{"compound": "MnSnS4", "space_group": "P2/m", "method": "r²SCAN+rVV10", "depth of the monolayer valence band maximum below the vacuum level [eV]": 6.64, "single-layer electron affinity [eV]": 5.66, "geometric thickness of one layer (without vdW radii) [Å]": 2.83, "lattice strain on going from bulk to free-standing monolayer [%]": 0.0, "stacking period per layer in the parent crystal [Å]": 5.85, "closest atomic contact between neighboring layers [Å]": 3.55}
{"compound": "CrTiN", "space_group": "P4/nmm", "method": "r²SCAN", "net magnetic moment μ [μB per atom]": 0.0}
{"compound": "Ca6Au5Ge", "space_group": "Cmmm", "method": "r²SCAN", "bulk modulus [GPa]": 55}
{"compound": "Mn₃F₈", "space_group": "Cc", "method": "r²SCAN+U+rVV10", "Curie point Tc [K]": 22, "mean-field ordering temperature [K]": 42, "Weiss constant θ [K]": 41, "width of the magnon spectrum [meV]": 8.2, "magnon stiffness [meV Å²]": 5.2, "magnetic exchange stiffness (Aex) [pJ/m]": 0.19}
{"compound": "C16H10BrNO4", "space_group": "P-1", "method": "r²SCAN+rVV10 shifted to the HSE06 gap", "long-wavelength index of refraction": 1.97, "high-frequency dielectric constant ε∞": 3.90, "optical constant n at 589 nm": 2.15, "double refraction at long wavelengths": 0.827, "birefringence value (Δn) at λ = 589 nm": 1.129, "E_onset (direct absorption, α = 1/μm) [eV]": 2.74}
{"compound": "Rb₂PtI₅", "space_group": "Cmmm", "method": "r²SCAN+rVV10", "atomic volume [Å3/atom]": 42}
{"compound": "Ba₃AsN (100)", "space_group": "C2/m", "system": "outermost layer BaAs, subsurface 2 Ba, from the bulk band edges", "method": "HSE", "E_vac − E_VBM [eV]": 3.0}
{"compound": "MnV₂Se₄S₂", "space_group": "R3m", "method": "r²SCAN+rVV10", "N_3d(EF) of Mn in states/(eV·Mn atom)": 0.35, "N_3d(EF) of V in states/(eV·V atom)": 0.30, "N_4p(EF) of Se in states/(eV·Se atom)": 0.028, "N_3p(EF) of S in states/(eV·S atom)": 0.37}
{"compound": "NbMo4SSe9", "space_group": "Cm", "method": "r²SCAN", "remark": "doubtful: it includes the strain energy of another functional's geometry", "ΔHf [eV per atom]": -0.8}
{"compound": "Sr₂V₀.₅Fe₀.₅O₄", "space_group": "I4/mmm", "system": "random substitutional alloy", "method": "r²SCAN+U", "average V–O nearest-neighbor distance [Å]": 1.90, "average Fe–O nearest-neighbor distance [Å]": 2.01}
{"compound": "RbPuO4", "space_group": "P21/c", "method": "HSE", "theoretical bandgap energy [eV]": 3.2}
{"compound": "Ta₂WTiC₄ (100)", "space_group": "I4̄m2", "system": "4.4 Å slab", "method": "r²SCAN", "remark": "doubtful", "density of states within about 0.2 eV of the Fermi energy [states/eV per atom]": 0.329}
{"compound": "monoclinic hafnium oxide", "space_group": "P2₁/c", "system": "In_Hf–Mg_Hf center", "method": "PBE0", "remark": "the host may rearrange around In_Hf–Mg_Hf(0)", "acceptor ionization energy (-1/0) [eV]": 1.37}
{"compound": "AuSnSb", "space_group": "Pmn2₁", "method": "r²SCAN+rVV10", "atomic volume [Å3/atom]": 25}
{"compound": "hexagonal pentatitanium trisilicide", "method": "HSE", "single-crystal elastic constant C33 [GPa]": 314, "single-crystal elastic constant C44 [GPa]": 110, "single-crystal elastic constant C66 [GPa]": 99.0, "experiment": "C33 = 268 GPa (hexagonal Ti5Si3, 298 K), C44 = 93 GPa (hexagonal Ti5Si3, 298 K), C66 = 89.3 GPa (single crystal, rectangular parallelepiped resonance)"}
{"compound": "Ba₆Se₃I₂", "space_group": "C2/m", "method": "r²SCAN+rVV10", "ΔHf [eV per atom]": -1.9}
{"compound": "Ca₂Ir₃PtGe₄", "space_group": "P4̄m2", "method": "r²SCAN", "lightness (L*)": 79, "colour parameter a*": 4, "b* (CIELAB color)": 6, "metric chroma C*ab": 7}
{"compound": "C₆H₁₂O₂", "space_group": "P1̄", "system": "V_H center, 2i, frac. coords. 0.13 0.22 0.2, atomic μ fixed by the host's decomposition phases", "method": "r²SCAN+rVV10 with HSE06 band edges", "ΔEf(q = +1) with the Fermi energy at the VBM [eV]": 0.01, "ΔEf(q = 0) with the Fermi energy at the VBM [eV]": 1.70, "ΔEf(q = -1) with the Fermi energy at the VBM [eV]": 8.11}
{"compound": "ilmenite-type calcium stannate", "system": "(0001) plane strained biaxially by +2%, remaining dimensions unchanged", "method": "HSE", "theoretical bandgap energy [eV]": 4.4, "experiment": "unstrained CaSnO3 (R-3): band gap = 4.4 eV (powder, optical absorption)"}
{"compound": "La₃MoO₆", "space_group": "R3̄", "system": "calculated at 300 K", "method": "r²SCAN+U", "lattice component of thermal conductivity (κl) [W/(m K)]": 6.9, "κL (isotopically pure) [W/(m K)]": 6.9, "κph with boundary scattering for 100 nm grains [W/(m K)]": 3.8, "thermal diffusivity due to phonons [mm²/s]": 3.3, "volumetric specific heat at constant volume [MJ/(m³ K)]": 2.12, "heat-capacity-weighted phonon–phonon linewidth in per cent of frequency": 2.0}
{"compound": "Pb₃HgO₃", "space_group": "R3̄", "method": "r²SCAN+rVV10", "average Bader volume per Pb atom [Å³]": 26.8, "average Bader volume per Hg atom [Å³]": 37.7, "average Bader volume per O atom [Å³]": 14.9}
{"compound": "I41/amd Mo2N(001) on P4/nmm SrTiN2(001)", "method": "r²SCAN+rVV10", "remark": "this method failed a lab check: work of separation", "work of separation [J/m²]": 1.28}
{"compound": "SrCaH4", "space_group": "Pnma", "method": "HSE", "theoretical minimum vertical gap between the valence and conduction bands [eV]": 4.43, "theoretical band gap with SOC [eV]": 4.06}
{"compound": "KScO₂", "space_group": "R3̄m", "system": "Ba_K center, at the chemical potential limit most favorable to the defect", "method": "r²SCAN with HSE06 band edges", "remark": "further charges may be stable", "energy of defect formation with the Fermi level at the gap centre [eV]": -0.03}
{"compound": "Cs₂IrCl₅F", "space_group": "I4mm", "method": "r²SCAN+rVV10", "distance to the convex hull [meV/atom]": 13, "cohesive energy Ec [eV per atom]": 3.54, "theoretical density [g/cm3]": 4.32, "formation energy with SOC [eV per atom]": -1.714}
{"compound": "dimolybdenum nitride (001) deposited on tetragonal germanium dioxide (100)", "method": "r²SCAN+rVV10", "remark": "this method failed a lab check: work of separation", "work of separation [J/m²]": 2.24}
{"compound": "V2P4S13", "space_group": "P-1", "system": "at 300 K", "method": "r²SCAN+rVV10", "median MFP of heat-carrying phonons [nm]": 32, "median group speed of heat-conducting phonon modes [km/s]": 2.1, "median phonon lifetime (heat-carrying modes) [ps]": 14}
{"compound": "ZrRuZn₁₁", "space_group": "C2/m", "method": "r²SCAN", "intensity reflection coefficient at 450 nm [%]": 52, "intensity reflection coefficient at 550 nm [%]": 55, "intensity reflection coefficient at 633 nm [%]": 57, "intensity reflection coefficient at 650 nm [%]": 57}
{"compound": "MgTa₂C", "space_group": "R3̄m", "method": "PET-OMAD-S (machine-learned potential)", "lowest zone-center optical phonon frequency (negative if imaginary) [cm-1]": 132.1}
{"compound": "HoPd₆Cu₆", "space_group": "Immm", "method": "r²SCAN", "ΔHf [eV per atom]": -0.4}
{"compound": "BaTaVO6", "space_group": "P3", "method": "r²SCAN", "modulus of the tantalum nuclear quadrupole coupling e²Qq/h [MHz]": 966, "Ta NQR frequency ν_NQR (highest line) [MHz]": 207, "electric field gradient Vzz at V [×10²¹ V/m²]": 0.36, "EFG asymmetry parameter η at the V site": 0.00, "modulus of the vanadium nuclear quadrupole coupling e²Qq/h [MHz]": 0.451, "V NQR frequency ν_NQR (highest line) [MHz]": 0.097}
{"compound": "distrontium cuprate", "space_group": "Immm", "system": "-1.2% equibiaxial strain in (001)", "method": "HSE", "lowest zone-center optical phonon frequency (negative if imaginary) [cm-1]": 117.3}